Formula & Symmetry & Method & Electron density of states mass [m_e] & Effective density of conduction states at 300 K [per cm³] & Distance to the next conduction band [eV] & Hole mass [m_e] & Hole density of states mass [m_e] & Effective density of valence states at 300 K [per cm³] & experimental value \\
\hline
Se₂W & P6₃mc, #186 & r²SCAN+rVV10 & 1.9 & 6.3e+19 & 0.04 & 0.84 & 0.85 & 2e+19 & Se2W (2H (Bernal-stacked) bilayer, P63/mmc): hole mass = 0.38 m_e (few layers, 2 layers, scanning SET compressibility) \\
AgH₄K₃ & Imm2, #44 & r2SCAN & 1.2 & 3.3e+19 & 0.95 & 3.0 & 6.3 & 4e+20 & - \\